With DFT (r2SCAN), we obtain for Ca₃Pt₂As₃ (No. 63) a formation energy from the elements of -1.15 eV/atom.
Calculations on CrCl3 (C2/m) (on the r2SCAN+U+rVV10 structure) with PBEsol with its own U and V yield a Cr spin moment of 2.89 μB. Experimentally, CrCl3 (R-3) has an ordered moment of 2.86 μB (for Cr, at 5.5 K, by neutron diffraction, on a single crystal).
Calculations on Cs₄(O₂)₆Br (No. 204) with DFT (r2SCAN) yield a shortest O–O bond length of 1.26 Å, a minimum Cs–O interatomic distance of 3.11 Å and a minimum Cs–Br interatomic distance of 3.98 Å.
Calculations on an isolated Pt solute atom in Ti₅NiSb₃ (No. 193) with DFT (r2SCAN) (remark: it replaces Ni; with a chemical potential of -0.71 eV for the replaced atom) yield a solution energy relative to the elemental solute of -1.48 eV.
With r2SCAN with HSE06 band edges, we obtain for the Sn self-interstitial in chalcopyrite BeSnAs₂ (remark: further charges may be stable) a ZPL (h⁺ capture at q = +1) of 0.84 eV, a d_FC (hole capture, initial charge state +1) of 0.10 eV, a ⟨ħω⟩ (h⁺ capture, initial q = +1) of 20 meV, a lower bound to the Huang-Rhys S factor for hole capture at a centre in charge state +1 of 4.8, a classical barrier ΔE_b for non-radiative hole capture in the +1 charge state of 1.43 eV and an emission peak energy for radiative hole capture in charge state +1 of 0.74 eV.
With DFT (r2SCAN), we obtain for Ti₄NbGe₃ (411) (No. 140) a surface formation energy of 1.99 J/m^2.
Calculations on Mg₂Pt₂AlGa (No. 187) (1/1 superlattice) with DFT (PBEsol) yield a formation energy from the elements of -0.73 eV/atom.
Calculations on La₂Pd₃InGa₄ (No. 115) with DFT (r2SCAN) yield an elastic constant C11 of 146 GPa, an elastic constant C12 of 56.7 GPa, an elastic constant C13 of 85.2 GPa, an elastic constant C33 of 139 GPa, an elastic constant C44 of 41.0 GPa and an elastic constant C66 of 15.1 GPa.
With r2SCAN+rVV10, we obtain for YGaI (No. 164) a vertical distance between the top and bottom atoms of a layer of 8.04 Å, a layer strain upon isolation from the bulk of 0.0 %, an interlayer distance in the bulk crystal of 11.46 Å and a shortest interatomic distance between layers of 4.19 Å.
Calculations on TaTe3 (Cmcm) with DFT (r2SCAN) yield a superconducting energy gap of 0.12 meV, a London penetration depth λ_L of 78 nm, a coherence length of 540 nm, an electronic specific heat coefficient γ including electron-phonon enhancement of 6.2 mJ/(K² mol of formula units), a total density of states at E_F (spin up + spin down) of 0.44 per eV per atom and a ħΩ_p of 3.1 eV.
With r2SCAN+rVV10, we obtain for C₉H₁₇B₁₀NO (No. 2) an electric field gradient V_zz at O of -15.0 ×10²¹ V/m², an asymmetry parameter of the electric field gradient at O of 0.18, a magnitude of e²qQ/h at the O site of 9.31 MHz, a position of the highest-frequency peak in the oxygen NQR spectrum of 2.78 MHz, an electric field gradient V_zz at N of -7.32 ×10²¹ V/m² and an asymmetry parameter of the electric field gradient at N of 0.17.
Calculations on Rb₃Sc₂NpS₆ (No. 12) with r2SCAN+rVV10 yield an electron mass 4° off the a-axis of 0.63 mₑ, an electron mass parallel to the b-axis of 0.73 mₑ and an electron effective mass m_e* at 4° from the (001) normal of 0.91 mₑ.
Calculations on Mg on Na's site in antifluorite Na2S (Fm-3m) with r2SCAN with HSE06 band edges yield a donor level (+/0) above E_v of 3.42 eV and a donor level (+/0) below E_c of 0.11 eV.
Calculations on Bi₂O₂Se(101) (I4/mmm) grown on SnS(100) (Pnma) with r2SCAN+rVV10 yield a work of separation W_sep of 0.48 J/m^2 and a shortest distance across the interface of 2.21 Å.
With DFT (r2SCAN), we obtain for AgNO₃ (No. 167) (+3% shear deformation between [0001] and [112̄0]) a frequency of the lowest Γ-point optical mode (negative values denote imaginary frequencies) of -46.93 cm⁻¹, an average high-frequency dielectric constant of 3.477 and an isotropically averaged refractive index n(λ → ∞) of 1.865. In experiments on unstrained AgNO3 (Pbca), the refractive index is 1.729 (at 589 nm).
Calculations on blossite (Cu₂V₂O₇) (T = 300 K) with DFT (r2SCAN) yield a 100 × F_cubic/F_harmonic at classical thermal displacements of 16.